## BaGa<sub>3</sub>H<sub>3</sub>Ra<sub>2</sub>Si<sub>3</sub> in R3, no. 146
PBEsol results
remark: without LO-TO splitting
highest zone-center phonon frequency: 1164 cm⁻¹

## Ti6ZnSi in Pm-3
HSE06 results
remark: without LO-TO splitting
highest zone-center phonon frequency: 375 cm⁻¹

## nickel carbodiimide in P6<sub>3</sub>/mmc, no. 194
r2SCAN results
remark: without LO-TO splitting
highest zone-center phonon frequency: 2141 cm⁻¹
measured: highest zone-centre phonon = 2040 cm⁻¹ (powder, infrared absorption in KBr)

## Hf<sub>2</sub>NZr in Immm, no. 71
PBEsol results
remark: without LO-TO splitting
highest zone-center phonon frequency: 571 cm⁻¹

## ZnSbS3 in C2/m
LDA results
remark: without LO-TO splitting
highest zone-center phonon frequency: 344 cm⁻¹

## C<sub>4</sub>H<sub>4</sub>CuN<sub>3</sub>O<sub>3</sub> in Pnma, no. 62
r2SCAN+rVV10 results
remark: without LO-TO splitting
highest zone-center phonon frequency: 3225 cm⁻¹

## La2Rh4NiPdB2 in I4/mmm
r2SCAN results
remark: without LO-TO splitting
highest zone-center phonon frequency: 576 cm⁻¹

## GaO<sub>8</sub>V<sub>3</sub> in Cm, no. 8
r2SCAN results
remark: without LO-TO splitting
highest zone-center phonon frequency: 942 cm⁻¹

## Mg2STe in P3m1, -3% uniaxial strain along [0001], other dimensions held
PBEsol results
remark: without LO-TO splitting
highest zone-center phonon frequency: 372 cm⁻¹

## Be<sub>2</sub>S<sub>4</sub>SeZn<sub>3</sub> in I-4m2, no. 119
PET-MAD-S 1.6 (machine-learned potential) results
remark: without LO-TO splitting
highest zone-center phonon frequency: 597 cm⁻¹

## Al<sub>2</sub>Ti<sub>2</sub>Zr in P4/mbm, no. 127
PBEsol results
remark: without LO-TO splitting
highest zone-center phonon frequency: 433 cm⁻¹

## ordered W<sub>0.2</sub>Mo<sub>0.8</sub>C in P-6m2, no. 187
MACE-MPA-0 (machine-learned potential) results
remark: without LO-TO splitting
highest zone-center phonon frequency: 627 cm⁻¹